Calculated properties

According to r2SCAN, SnTe<sub>3</sub>O<sub>8</sub> in Ia-3 has a cell volume per atom of 14.9 Å^3/atom. Experiment gives SnTe3O8 (Ia-3) a volume of 14.42 Å³/atom (diffraction). At the r²SCAN+rVV10 level, Ag<sub>2</sub>AuSiSe<sub>4</sub> in I-42m shows a C<sub>11</sub> of 70.9 GPa, a C<sub>12</sub> of 58.6 GPa, a C<sub>13</sub> of 55.4 GPa, a C<sub>33</sub> of 74.4 GPa, a C<sub>44</sub> of 12.8 GPa and a C<sub>66</sub> of 24.9 GPa. At the r²SCAN+rVV10 with HSE06 band edges level, a vacant chlorine site (VCl) in Cs<sub>2</sub>GeCl<sub>6</sub> in Fm-3m shows an unpaired-spin count for q = +1 of 0.00, an unpaired-spin count for q = 0 of 1 and an unpaired-spin count for q = -1 of 0.00. According to r²SCANh, Rb<sub>4</sub>NaTa<sub>5</sub>O<sub>15</sub> (rubidium sodium tantalum oxide) in Pm has a total magnetic moment per atom of 0.00 μ_B/atom. According to r²SCAN with spin–orbit coupling, MgCo<sub>6</sub>P<sub>4</sub> (magnesium cobalt phosphide) in P-6m2 has a μ₀M_spin of 0.19 T. According to r2SCAN, BiZr<sub>31</sub>O<sub>64</sub> (bismuth zirconium oxide) in Cm has an E<sub>f</sub> of -3.63 eV atom⁻¹. According to r²SCAN shifted to the HSE06 gap, eakerite (Ca<sub>2</sub>Al<sub>2</sub>SnSi<sub>6</sub>O<sub>18</sub>(OH)<sub>2</sub>·2H<sub>2</sub>O) has a long-wavelength limit of the optical refractive index n<sub>∞</sub> of 1.57, a high-frequency dielectric constant of 2.46, an optical constant n at 589 nm of 1.58, a birefringence Δn at long wavelengths of 0.026, a birefringence at 589 nm of 0.026 and a V<sub>d</sub> of 77. According to r²SCAN with HSE06 band edges, Bi vacancy in Bi2GeO5 in Cmc21 (remark: further charges may be stable) has an ε(3+/2+) − E<sub>v</sub> of 0.38 eV, an E<sub>c</sub> − ε(3+/2+) of 3.38 eV, an ε(2+/+) − E<sub>v</sub> of 0.75 eV, an E<sub>c</sub> − ε(2+/+) of 3.01 eV, an ε(+/3-) − E<sub>v</sub> of 1.24 eV and an E<sub>c</sub> − ε(+/3-) of 2.52 eV. At the r2SCAN level, the (010) face of VNbO<sub>4</sub> (vanadium niobium oxide) in Pbcn (11.5 Å thick film) shows a CBM depth below vacuum of 4.72 eV. At the r2SCAN level, LiMoO<sub>2</sub>(PO<sub>4</sub>) in P2<sub>1</sub>/c shows a r2SCAN band gap without spin-orbit coupling of 3.12 eV. At the r²SCAN+rVV10 level, BaMgF<sub>4</sub>(010)/ScAlN<sub>2</sub>(010) [wurtzite (10-10)] shows an interface separation energy of 1.03 J m-2, a shortest interatomic distance across the interface of 2.27 angstrom and an interface dipole Δ of -0.17 eV. According to r2SCAN, fluorite-type VH<sub>2</sub> (NM calculation) has a calculated band gap of 0.00 eV. According to r²SCAN+rVV10, RbKAu<sub>2</sub>S<sub>2</sub> (rubidium potassium gold sulfide) in Amm2 has an average electron effective mass of 0.48 mₑ. According to PBEsol, LaCrC2 in Amm2 (at 4 GPa) has a cell volume per atom of 13.8 Å^3/atom. According to r2SCAN, Sr<sub>2</sub>CaZn<sub>3</sub>Sn<sub>4</sub> intermetallic in P-4m2 has a plasma energy ħω_p of 3.59 eV, a Fermi velocity v<sub>F</sub> (rms) of 8.20 ×10⁵ m/s, an electrical resistivity times electron MFP of 35.9 ×10⁻¹⁶ Ω m², a minimum plasma frequency of 0.79 eV, a highest plasma frequency ω<sub>p</sub> in any direction of 4.36 eV and a ρλ product along the best axis of 24.6 ×10⁻¹⁶ Ω m². At the HSE06 with spin–orbit coupling level, electrons in the conduction band of AgAuS (silver gold sulfide) in P2<sub>1</sub>/m shows a (S²σ/τ)_max at room temperature of 2.6 ×10¹⁰ W/(m K² s), a (S²σ/τ)_max at T = 600 K of 6.9 ×10¹⁰ W/(m K² s) and a (S²σ/τ)_max at T = 900 K of 12 ×10¹⁰ W/(m K² s).